{"formula": "InSiTe3", "case": "2D sheet", "xc": "evGW0@r2SCAN", "theoretical direct gap Eg,dir [eV]": 2.130}
{"formula": "monoclinic Cd5Mg3S7Te", "sg": "Cm, monoclinic", "xc": "DFT-r2SCAN", "theoretical direct gap Eg,dir [eV]": 1.901}
{"formula": "Ba2Si3O8", "sg": "P21", "xc": "TASK", "theoretical direct gap Eg,dir [eV]": 7.303}
{"formula": "monoclinic ScIn2GaN4", "sg": "C2/m, monoclinic", "case": "under biaxial strain of +3% in the (010) plane", "xc": "DFT (LDA)", "theoretical direct gap Eg,dir [eV]": 0.706}
{"formula": "Ag3InAl2Se6", "sg": "I-4", "xc": "HSEsol", "theoretical direct gap Eg,dir [eV]": 1.681}
{"formula": "monoclinic LiYCl4", "sg": "C2/m, monoclinic", "xc": "HSE06+D3", "theoretical direct gap Eg,dir [eV]": 5.340}
{"formula": "tetragonal Mg2AgGaSe4 (100) surface", "sg": "I-42m, tetragonal", "case": "11.9 Å thin film", "xc": "HISS", "theoretical direct gap Eg,dir [eV]": 2.403}
{"formula": "tetragonal Ga2Te5", "sg": "I4/m, tetragonal", "case": "uniaxial ε_[100] = +3%, ε⊥ = 0", "xc": "DSH", "theoretical direct gap Eg,dir [eV]": 1.854, "experiment": "Ga2Te5 (I4/m): smallest direct gap 1.36 eV (film, optical absorption corrected for scattering)"}
{"formula": "RbNa5As2", "sg": "Immm", "case": "+1% biaxial strain in the (010) plane, other dimensions held", "xc": "DFT-HSE06", "theoretical direct gap Eg,dir [eV]": 0.360, "energy difference ΔE with respect to the unstrained lattice [meV/atom]": 0.777, "average in-plane stress (tensile positive) [GPa]": 0.367}
{"formula": "tetragonal Hg2Zn3Te5", "sg": "I-4m2, tetragonal", "case": "under biaxial strain of -1.5% in the (001) plane", "xc": "rev-vdW-DF2", "remark": "doubtful: the gap is so narrow that the bands may be crossed or inverted", "theoretical direct gap Eg,dir [eV]": 0.032}
{"formula": "Pb2SnTiO6", "sg": "P4/mmm", "xc": "GW (G₀W₀@HSE06)", "theoretical direct gap Eg,dir [eV]": 3.743, "median photon energy of the optical transitions [eV]": 7.989}
{"formula": "monoclinic Sn2ZnO3", "sg": "P21/m, monoclinic", "xc": "optB86b-vdW", "theoretical direct gap Eg,dir [eV]": 2.069}